Simulation summary

crystal, space group, system, theory, remark, result, experiment
CaSc2Zn3, P4/mmm, -, r²SCAN, -, elastic constant (C11) 92.6 GPa; elastic constant (C12) 48.1 GPa; elastic constant (C13) 46.6 GPa; elastic constant (C33) 98.0 GPa; elastic constant (C44) 52.2 GPa; elastic constant (C66) 63.9 GPa, -
MgRhCuAu, Pmmm, -, r²SCAN, -, permittivity at 633 nm (ε1) -5.3; permittivity at 633 nm (ε2) 17, -
"glassy B2O3–SiO2–GeO2 (30.7 mol% B2O3, 40.5 mol% SiO2, 28.8 mol% GeO2)", -, -, r2SCAN+rVV10, a learned potential made the glass, density 2.389 g/cm³; Young's modulus 36.740 GPa; mean coordination of the cations 3.523; mean bond length 1.550 Å; formation energy -2.468 eV/atom, -
H-phase Ti2AlC, -, -, r²SCAN, -, colour CIELAB (L*) 72; colour CIELAB (a*) 1; colour CIELAB (b*) -3; colour CIELAB (C*) 4, -
tetragonal scheelite LuNbO4, -, -, r²SCAN, -, static dielectric constant 20, "LuNbO4 (C2/c): static permittivity = 17.4 (ceramic, microwave frequency (GHz))"
Rb3La3PuO8, R-3m, -, r²SCAN, -, formation energy -3.0 eV per atom, -
MgGaON, Pca2_1, -, r²SCAN, -, energy above hull 131 meV/atom; cohesive energy 4.73 eV/atom; density 4.39 g/cm³, -
La2Y6Mg, Pnnm, -, r²SCAN, -, "electrons per atom (filled shells, La 5d) 2.7; band centre from the Fermi level (filled shells, La 5d) -1.04 eV; electrons per atom (filled shells, La 4f) 0.1; band centre from the Fermi level (filled shells, La 4f) -0.53 eV; electrons per atom (filled shells, Y 4d) 2.0; band centre from the Fermi level (filled shells, Y 4d) -0.92 eV", -
KTlCoCl4, P21/m, -, r2SCAN+U+rVV10, -, electron mass (at 14° from c) 19 m_e; electron mass (along b) 49 m_e, -
MgAs4(100) [P4_12_12]/MoO3(100) [Pnma] interface, -, -, r2SCAN+rVV10, -, work of separation 0.51 J/m²; shortest distance across 1.95 Å; interface dipole -2.17 eV, -
"F-43m AlAs(110) on P-4m2 InGaP2(112) [zincblende (110)], fit 4", -, -, r2SCAN+rVV10, -, work of separation 1.05 J/m²; shortest distance across 2.34 Å; interface dipole -0.01 eV, -
Al2CS, P-4m2, -, r²SCAN, -, electronic permittivity 6.27; ionic permittivity 3.66; refractive index 2.50; birefringence 0.052; reflectance below the gap 0.184; electronic polarisability 9.25 Å³ per formula unit, -
Sc8Cu2Au, C2/m, -, r²SCAN, -, nearest neighbours (Cu–Cu) 2.68 Å; nearest neighbours (Sc–Cu) 2.69 Å; nearest neighbours (Sc–Au) 2.85 Å, -
YCuMg3S5, C2/m, -, "a hybrid's calculation of manganese's light (HSE06 ΔSCF on r2SCAN+U's structure, scaled to measurement)", -, energy of Mn²⁺'s emission 1.84 eV, -
Ta2Nb4Si5, C2/c, "neutral Nb vacancy (16-fold site), 44-atom cell, from the pure elements", GGA-PBEsol, -, formation energy 3.2 eV, -
Li2FeSiO4, Pmn21, "(120) surface, ending in Li over FeO, half a plane of O and LiO", r2SCAN+U, -, surface energy 0.7 J/m², -
BeZnSe2, P-4m2, -, r2SCAN+D4, -, lowest optical phonon at the zone centre (negative if imaginary) 103.5 cm⁻¹; mean electronic relative permittivity 5.976; long-wavelength refractive index (mean over directions) 2.445; birefringence (extraordinary less ordinary index) 0.022, -
CuAuAl2O4, P-6m2, -, r2SCAN with spin–orbit coupling, "The undoped crystal's own electrons and holes change the coefficient by 10 μV/K or more up to 10¹⁸ per cm³ at 900 K, and the second set's often at heavier doping and lower temperature too. Those values hang on the gap, and on giving electrons and holes the same relaxation time. r2SCAN usually makes a gap too narrow. HSE06 gives these bands a gap of 2.11 eV", undoped Seebeck coefficient (900 K) 0 μV/K, -
Sc2FeAlC, P4/mmm, external pressure of 9 GPa, GGA-PBEsol, -, volume 14 Å³ per atom, -
CaSnO3, Pnma, -, r2SCANh, -, elastic constant C33 276 GPa; elastic constant C44 84.3 GPa; elastic constant C66 103 GPa, -
Ti4AuAg, Cmmm, -, HISS+SOC, -, calculated band gap 0.0 eV, -
P63/mmc LiO(10-10) on P42/nmc ZrO2(101), -, -, r2SCAN+rVV10, -, work of separation 0.778 J/m²; shortest distance across 1.86 Å; interface dipole -1.93 eV, -
BiMgVO5, P2_1/c, temperature: 300, Boltzmann equation in the hybrid HSE06, -, "mean lattice thermal conductivity at 300 K by the Boltzmann equation in HSE06 2.39 W/(m K); lattice thermal conductivity in its worst direction at 300 K by the Boltzmann equation in HSE06 2.09 W/(m K); ratio of the best direction's lattice thermal conductivity to the worst's at 300 K by the Boltzmann equation in HSE06 1.35; mean width of the phonons, as a share of their frequency, in HSE06 at 300 K 3.4 %; share of the lattice thermal conductivity that is tunnelling between modes in HSE06 at 300 K 19 %", -
Ca2Rh3P3, Pmmn, -, r²SCAN, -, permittivity at 633 nm (ε1) 1.0; permittivity at 633 nm (ε2) 17, -
Mn5Si3-type Zr5Si3, -, "In-on-Zr substitution (15-fold site), 1/20 substitution", GGA-PBEsol, -, density of states within about 0.4 eV of the Fermi level 0.555 states/eV per atom, -
TaPt5Al, P4/mmm, (112) surface plane, r²SCAN, -, work function 5.3 eV, -
Sc2Ni3P4, P-4m2, -, r²SCAN, -, formation energy -1.0 eV per atom, -
LaYAl3, Cmcm, -, r²SCAN, -, plasma frequency 2.50 eV; rms Fermi velocity 3.49 ×10⁵ m/s; resistivity times mean free path 29.3 ×10⁻¹⁶ Ω m²; lowest plasma frequency 1.76 eV; highest plasma frequency 3.15 eV; resistivity times mean free path along best axis 19.4 ×10⁻¹⁶ Ω m², -
TiPd2Zn3, P4mm, "(110) surface plane, 4.5 Å thick", r²SCAN, -, work function 4.5 eV, -
La3Pd8Au, R3m, -, r²SCAN, -, bulk modulus 109 GPa, -
cubic double perovskite Ba2ScTaO6, -, F-on-O substitution, HSE, further charges may be stable, transition level above valence band (+1/0) 4.66 eV; transition level below conduction band (+1/0) 0.00 eV, -
Y2TiNbSi2, P-4m2, -, r²SCAN, -, plasma frequency 2.46 eV; rms Fermi velocity 3.08 ×10⁵ m/s; resistivity times mean free path 25.6 ×10⁻¹⁶ Ω m²; lowest plasma frequency 0.37 eV; highest plasma frequency 3.00 eV; resistivity times mean free path along best axis 17.2 ×10⁻¹⁶ Ω m², -